Calculated properties

According to LDA, InVNAs (R3m) (remark: doubtful) has an atomic volume of 16.3 Å³ per atom. Experiment gives TiB2 (P6/mmm) a volume of 8.55 Å³/atom (diffraction). At the PBEsol level, AlB2-type titanium diboride (P6/mmm) shows an atomic volume of 8.4 Å³ per atom. Measurements on K2MgH4 (I4/mmm) find a volume of 15.82 Å³/atom (diffraction). At the PBE level, potassium magnesium hydride (K<sub>2</sub>MgH<sub>4</sub>) (I4/mmm) shows an atomic volume of 15.9 Å³ per atom. Measurements on Sb2Se3 (Pnma) find a volume of 27.09 Å³/atom (diffraction). At the PET-OMat-S+D3(BJ) (machine-learned potential) level, antimony selenide (Sb<sub>2</sub>Se<sub>3</sub>) (Pnma) shows an atomic volume of 26.4 Å³ per atom. At the r²SCAN level, Co20Al3B6 (Fm-3m) shows an atomic volume of 9.7 Å³ per atom. According to SCAN, B<sub>2</sub>AsSb (P-4m2) has an atomic volume of 15.8 Å³ per atom. According to r²SCAN, potassium lutetium oxide (KLuO<sub>2</sub>) (R-3m) has an atomic volume of 15.3 Å³ per atom. At the r²SCAN+U level, beryllium titanium oxide (BeTi<sub>2</sub>O<sub>3</sub>) (Amm2) (spin-unpolarized) shows an atomic volume of 9.4 Å³ per atom. According to PBEsol, intermetallic CuTlIn (F-43m) has an atomic volume of 21.6 Å³ per atom. In experiments on Cs5SiP3 (Pnma), the volume is 36.51 Å³/atom (diffraction). At the r²SCAN+rVV10 level, Cs<sub>5</sub>SiP<sub>3</sub> (Pnma) shows an atomic volume of 35.8 Å³ per atom. According to r²SCAN, intermetallic La<sub>6</sub>Mg<sub>7</sub>Ag<sub>5</sub> (P-62m) has an atomic volume of 26.8 Å³ per atom. Experimentally, Ni(OH)2 (P-3m1) has a volume of 7.80 Å³/atom (293 K, diffraction). According to r²SCAN, beta-nickel hydroxide has an atomic volume of 7.7 Å³ per atom. When unstrained ZnSe (F-43m) is measured, the volume is 22.55 Å³/atom (diffraction). At the PBEsol level, zinc-blende ZnSe (F-43m) (+1% biaxial strain in the (001) plane) shows an atomic volume of 22.5 Å³ per atom. At the PBEsol level, TiMoSiC (P6<sub>3</sub>mc) shows an atomic volume of 12.5 Å³ per atom. At the PET-MAD-S 1.6 (machine-learned potential) level, AlBN2 (P3m1) shows an atomic volume of 8.2 Å³ per atom. According to SevenNet-l3i5 (machine-learned potential), barium indium tantalate (Ba<sub>2</sub>InTaO<sub>6</sub>) (Fm-3m) has an atomic volume of 14.8 Å³ per atom.